Simulation summary

At the r2SCAN+rVV10 level, the (110) facet of ordered In0.125Ga0.875Sb (No. 216) (top layer InGa3Sb4, then Ga4Sb4, from the bulk band edges) shows a surface ionisation energy of 4.63 eV.
According to HSE06 + spin-orbit coupling, electrons in In3GaN4 (Cm) has a Seebeck coefficient α for a doping density of 1e+18/cm³ at 600 K of -295 uV/K and a Seebeck coefficient α for a doping density of 1e+19/cm³ at 600 K of -126 uV/K.
As measured, CaSe2O5 (Pbca) has a volume of 14.98 Å³/atom (diffraction). According to r²SCAN, calcium diselenite (No. 15) has a V/N of 16.0 Å³ per atom.
At the r²SCAN level, sodium bismuthate(V) (No. 201) shows an incompressibility of 56 GPa.
At the r2SCAN+U+rVV10 level, Cs3W2Cl9 (No. 194) shows a ⟨q_Bader⟩(Cs) of 0.88 e, a ⟨q_Bader⟩(W) of 1.75 e and a ⟨q_Bader⟩(Cl) of -0.68 e.
At the r²SCAN level, LiTaOsSn (F-43m) shows an elastic stiffness constant C11 of 267 GPa, an elastic stiffness constant C12 of 148 GPa and an elastic stiffness constant C44 of 115 GPa.
According to r2SCAN + spin-orbit coupling, NaSr2SbBr8 (No. 10) has a VB spin splitting of 0.00 meV, a k-linear spin-splitting coefficient of the valence band of 0.00 eV Å, a SOC-induced conduction-band spin splitting of 0.00 meV and a conduction band spin splitting parameter αc of 0.00 eV Å.
According to r²SCAN, lithium copper fluorosulfate (No. 15) has a highest phonon frequency ω_max of 1259 cm^-1, a mean vibrational frequency of 439 cm^-1, a first-moment Debye temperature of 843 K, a maximum phonon gap width Δω_max of 322 cm^-1, a vibrational zero-point energy of 81.7 meV atom⁻¹ and a specific heat capacity at constant volume cV (T = 298 K) of 0.752 J/(g K).
At the r²SCAN level, Y3Cu2Zn4 (No. 12) shows an interband imaginary permittivity ε″ at 0.5 eV of 73, an interband imaginary permittivity ε″ at 0.75 eV of 48, an interband imaginary permittivity ε″ at 1 eV of 30, an interband imaginary permittivity ε″ at 1.25 eV of 22, an interband imaginary permittivity ε″ at 1.5 eV of 15 and an interband imaginary permittivity ε″ at 2 eV of 7.8.
According to r²SCAN, Sc2In2N (No. 166) has a Drude plasma energy of 5.0 eV, an rms Fermi velocity of 0.57 ×10⁶ m/s, an electronic density of states N(EF) for both spin directions of 0.57 per eV per atom, an electron–phonon mass-enhancement parameter λ of 0.47, a transport e-ph coupling strength (λtr) of 0.53 and an energy below which phonons contribute 50% of the transport coupling constant λtr of 12 meV.
According to r²SCAN, Co25Si9 (P-3) has a magnetization M of 0.87 Bohr magnetons per atom.
At the r2SCAN+rVV10+SOC level, Pt substituting for Cu (site 1 of 2) in NiCu6Zn (P4/mmm) (1 in 24) shows an electronic DOS in a window of about ±0.4 eV centered on the Fermi energy of 0.376 states/eV per atom.
According to r²SCAN, Sc3Cu2Zn (No. 164) has an electric field gradient Vzz at Zn of -0.31 ×10²¹ V/m², an asymmetry parameter of the electric field gradient at Zn of 0.00, an absolute value of the nuclear quadrupole coupling constant of zinc of 0.916 MHz and a position of the highest-frequency peak in the zinc NQR spectrum of 0.275 MHz.
According to r²SCAN, Na2Mo4O13 (No. 2) has an electron effective mass along the a axis of 0.71 mₑ and an effective electron mass along a direction 8° from [010] of 7.8 mₑ.
At the r2SCAN+rVV10 level, SbPS (No. 1) shows a bandgap pressure coefficient αP of -176 meV/GPa, a calculated slope of Eg versus the natural logarithm of volume of 2.69 eV, a calculated V(∂Eg^dir/∂V) of 4.11 eV and a bulk modulus of 15.3 GPa.
At the r²SCAN level, Ni7AlAs2Te2 (No. 139) shows a n(Ni 3d) per atom summed over filled states of 8.9, a centroid of the occupied Ni 3d PDOS (EF = 0) of -2.10 eV, a n(Al 3p) per atom summed over filled states of 2.5, a centroid of the occupied Al 3p PDOS (EF = 0) of -4.01 eV, a n(As 4s) per atom summed over filled states of 1.7 and a centroid of the occupied As 4s PDOS (EF = 0) of -11.52 eV.
In experiments on WO3 (P21/c), the smallest direct gap is 3.5 eV (direct optical gap, photoelectrochemical). According to PBEsol0, beta-tungsten(VI) oxide (No. 60) has a calculated smallest direct gap of 3.508 eV.
According to r²SCAN, Pd2Ag3Au4 (C2/m) has an average volume of palladium atoms by Bader partitioning of 16.0 Å³, an average volume of silver atoms by Bader partitioning of 15.3 Å³ and an average volume of gold atoms by Bader partitioning of 18.3 Å³.
At the r²SCAN level, CuCrSnS4 (Imma) (at 300 K) shows a 50% quantile of the κL-weighted phonon frequency distribution for a 100 nm grain size of 60 cm^-1 and a 90% quantile of the κL-weighted phonon frequency distribution for a 100 nm grain size of 156 cm^-1.
At the r2SCAN+U level, MnPaPu2O8 (No. 35) shows a magnetization M of 1.00 Bohr magnetons per atom.
At the r²SCAN level, MgAuGe (No. 216) shows a V/N of 19.8 Å³ per atom.
At the r²SCAN level, SrRh2(SeO3)4 (No. 10) shows a per-axis rms displacement of Sr atoms from equilibrium at 298 K of 0.092 Å, a per-axis rms displacement of Rh atoms from equilibrium at 298 K of 0.069 Å, a per-axis rms displacement of Se atoms from equilibrium at 298 K of 0.078 Å and a per-axis rms displacement of O atoms from equilibrium at 298 K of 0.103 Å.
According to r²SCAN, MgHfCo2 (No. 123) has a shortest Hf–Co bond length of 2.66 Å and a shortest Mg–Co bond length of 2.73 Å.
At the r²SCAN level, RbLiZnTe2 (No. 156) shows a ρ_calc of 4.425 g/cm^3, a mean nearest-neighbor separation of 2.864 Å, a lattice parameter a of 4.550 Å, a unit-cell edge length c of 8.642 Å and a Rb-site bond length averaged over the 9 nearest neighbours of 3.801 Å.